Calculated properties

NiCrO(PO4) (space group C2/c, No. 15) / r2SCAN+U / average volume per atom: 10.7 Å³ per atom
α-silver gallium oxide (space group R-3m, No. 166) / r2SCAN+D3(BJ) / average volume per atom: 11.8 Å³ per atom; vs measured: AgGaO2 (Pna21): volume 13.59 Å³/atom (293 K, diffraction)